Calculated properties

Calculations on cubic Laves phase LaNi2 with DFT (r2SCAN) yield an average vibrational frequency of the lanthanum atoms of 91 cm-1 and an average vibrational frequency of the nickel atoms of 149 cm-1. With DFT (r2SCAN), we obtain for Ca2AuN [Cmcm] a phonon band centre of 205 cm-1, a Debye temperature ΘD based on the mean phonon frequency ⟨ω⟩ of 393 K, a maximum phonon gap width Δω_max of 0 cm-1, a vibrational zero-point energy of 38.1 meV atom⁻¹ and a mass-specific isochoric heat capacity at 298 K of 0.309 J/(g K). Calculations on Ca2PbO4 [Pbam] with DFT (r2SCAN) yield an average vibrational frequency of the calcium atoms of 227 cm-1, an average vibrational frequency of the lead atoms of 136 cm-1 and an average vibrational frequency of the oxygen atoms of 373 cm-1. Calculations on sudovikovite (PtSe2) with r2SCAN+rVV10 yield an average vibrational frequency of the platinum atoms of 144 cm-1 and an average vibrational frequency of the selenium atoms of 177 cm-1. With DFT (r2SCAN), we obtain for SrTm2O4 [Pnma] an average vibrational frequency of the strontium atoms of 146 cm-1, an average vibrational frequency of the thulium atoms of 144 cm-1 and an average vibrational frequency of the oxygen atoms of 392 cm-1. Calculations on V3Sn [Pm-3n] with DFT (r2SCAN) yield an average vibrational frequency of the vanadium atoms of 210 cm-1 and an average vibrational frequency of the tin atoms of 157 cm-1. Calculations on Ca5Ge3H [I4/mcm] with DFT (r2SCAN) yield an average vibrational frequency of the calcium atoms of 155 cm-1, an average vibrational frequency of the germanium atoms of 125 cm-1 and an average vibrational frequency of the hydrogen atoms of 843 cm-1. With DFT (r2SCAN), we obtain for BaSiO3 [P212121] an average vibrational frequency of the barium atoms of 94 cm-1, an average vibrational frequency of the silicon atoms of 585 cm-1 and an average vibrational frequency of the oxygen atoms of 465 cm-1. With r2SCAN+U, we obtain for Mg(VO)2(PO4)2 [P21/c] an average vibrational frequency of the magnesium atoms of 321 cm-1, an average vibrational frequency of the vanadium atoms of 348 cm-1, an average vibrational frequency of the phosphorus atoms of 646 cm-1 and an average vibrational frequency of the oxygen atoms of 510 cm-1. Calculations on BiCoO(AsO4) [P-1] with r2SCAN+U yield an average vibrational frequency of the bismuth atoms of 109 cm-1, an average vibrational frequency of the cobalt atoms of 195 cm-1, an average vibrational frequency of the arsenic atoms of 327 cm-1 and an average vibrational frequency of the oxygen atoms of 440 cm-1. With DFT (r2SCAN), we obtain for LaHfNbO6 [P-31c] an average vibrational frequency of the lanthanum atoms of 111 cm-1, an average vibrational frequency of the hafnium atoms of 152 cm-1, an average vibrational frequency of the niobium atoms of 248 cm-1 and an average vibrational frequency of the oxygen atoms of 423 cm-1. Calculations on BaTiSi3O9 [P-6c2] with DFT (r2SCAN) yield an average vibrational frequency of the barium atoms of 82 cm-1, an average vibrational frequency of the titanium atoms of 328 cm-1, an average vibrational frequency of the silicon atoms of 591 cm-1 and an average vibrational frequency of the oxygen atoms of 504 cm-1. Calculations on Al6C3N2 [R-3m] with DFT (r2SCAN) yield an average vibrational frequency of the aluminum atoms of 383 cm-1, an average vibrational frequency of the carbon atoms of 661 cm-1 and an average vibrational frequency of the nitrogen atoms of 538 cm-1. With DFT (r2SCAN), we obtain for LiNbF6 [R-3] an average vibrational frequency of the lithium atoms of 327 cm-1, an average vibrational frequency of the niobium atoms of 271 cm-1 and an average vibrational frequency of the fluorine atoms of 301 cm-1. With DFT (r2SCAN), we obtain for wurtzite BeTe an average vibrational frequency of the beryllium atoms of 438 cm-1 and an average vibrational frequency of the tellurium atoms of 120 cm-1. With r2SCAN+rVV10, we obtain for Y2SnTe4 [C2/m] an average vibrational frequency of the yttrium atoms of 127 cm-1, an average vibrational frequency of the tin atoms of 74 cm-1 and an average vibrational frequency of the tellurium atoms of 93 cm-1. With DFT (r2SCAN), we obtain for RbAg3Se2 [C2/m] an average vibrational frequency of the rubidium atoms of 67 cm-1, an average vibrational frequency of the silver atoms of 75 cm-1 and an average vibrational frequency of the selenium atoms of 120 cm-1. With DFT (r2SCAN), we obtain for Na2MgSiO4 [Pc] an average vibrational frequency of the sodium atoms of 205 cm-1, an average vibrational frequency of the magnesium atoms of 373 cm-1, an average vibrational frequency of the silicon atoms of 584 cm-1 and an average vibrational frequency of the oxygen atoms of 475 cm-1. With DFT (r2SCAN), we obtain for K2Te2O5 [P21/c] an average vibrational frequency of the potassium atoms of 129 cm-1, an average vibrational frequency of the tellurium atoms of 172 cm-1 and an average vibrational frequency of the oxygen atoms of 386 cm-1. With DFT (r2SCAN), we obtain for Gd2TiO5 [P21/c] an average vibrational frequency of the gadolinium atoms of 136 cm-1, an average vibrational frequency of the titanium atoms of 378 cm-1 and an average vibrational frequency of the oxygen atoms of 405 cm-1. With r2SCAN+U, we obtain for NaTiF4 [Pbcn] an average vibrational frequency of the sodium atoms of 194 cm-1, an average vibrational frequency of the titanium atoms of 314 cm-1 and an average vibrational frequency of the fluorine atoms of 283 cm-1. With r2SCAN+U, we obtain for CaNiSi2O6 [C2/c] an average vibrational frequency of the calcium atoms of 215 cm-1, an average vibrational frequency of the nickel atoms of 225 cm-1, an average vibrational frequency of the silicon atoms of 586 cm-1 and an average vibrational frequency of the oxygen atoms of 511 cm-1. Calculations on α-Zr(SO4)2 with DFT (r2SCAN) yield an average vibrational frequency of the zirconium atoms of 219 cm-1, an average vibrational frequency of the sulfur atoms of 702 cm-1 and an average vibrational frequency of the oxygen atoms of 519 cm-1. With r2SCAN+rVV10, we obtain for Ga2Te2Se [Cc] an average vibrational frequency of the gallium atoms of 164 cm-1, an average vibrational frequency of the tellurium atoms of 104 cm-1 and an average vibrational frequency of the selenium atoms of 145 cm-1. Calculations on MgGa2SiN4 [I-42m] with DFT (r2SCAN) yield an average vibrational frequency of the magnesium atoms of 351 cm-1, an average vibrational frequency of the gallium atoms of 240 cm-1, an average vibrational frequency of the silicon atoms of 527 cm-1 and an average vibrational frequency of the nitrogen atoms of 614 cm-1. Experimentally, FeSe (P4/nmm) has a Debye temperature of 200 K (roughly, from the speeds of sound, on a single crystal). With r2SCAN+rVV10, we obtain for PbO-type FeSe a phonon band centre of 172 cm-1, a Debye temperature ΘD based on the mean phonon frequency ⟨ω⟩ of 330 K, a maximum phonon gap width Δω_max of 0 cm-1, a vibrational zero-point energy of 32.0 meV atom⁻¹ and a mass-specific isochoric heat capacity at 298 K of 0.346 J/(g K). Calculations on V2O2(CN2) [P-3m1] with DFT (r2SCAN) yield an average vibrational frequency of the vanadium atoms of 289 cm-1, an average vibrational frequency of the carbon atoms of 857 cm-1, an average vibrational frequency of the oxygen atoms of 520 cm-1 and an average vibrational frequency of the nitrogen atoms of 572 cm-1. With DFT (r2SCAN), we obtain for Ca5Ge2P6 [Pbam] a phonon band centre of 203 cm-1, a Debye temperature ΘD based on the mean phonon frequency ⟨ω⟩ of 390 K, a maximum phonon gap width Δω_max of 0 cm-1, a vibrational zero-point energy of 37.8 meV atom⁻¹ and a mass-specific isochoric heat capacity at 298 K of 0.558 J/(g K). Calculations on Sr2AuSb [Fm-3m] with r2SCAN+rVV10 yield an average vibrational frequency of the strontium atoms of 101 cm-1, an average vibrational frequency of the gold atoms of 36 cm-1 and an average vibrational frequency of the antimony atoms of 94 cm-1. With DFT (r2SCAN), we obtain for Sr3MgIrO6 [R-3c] a phonon band centre of 295 cm-1, a Debye temperature ΘD based on the mean phonon frequency ⟨ω⟩ of 567 K, a maximum phonon gap width Δω_max of 47 cm-1, a vibrational zero-point energy of 54.9 meV atom⁻¹ and a mass-specific isochoric heat capacity at 298 K of 0.394 J/(g K). With DFT (r2SCAN), we obtain for SrCeO3 [Pnma] an average vibrational frequency of the strontium atoms of 127 cm-1, an average vibrational frequency of the cerium atoms of 168 cm-1 and an average vibrational frequency of the oxygen atoms of 314 cm-1. Calculations on Na2MnTiS4 [P2/m] with DFT (r2SCAN) yield an average vibrational frequency of the sodium atoms of 166 cm-1, an average vibrational frequency of the manganese atoms of 147 cm-1, an average vibrational frequency of the titanium atoms of 172 cm-1 and an average vibrational frequency of the sulfur atoms of 222 cm-1.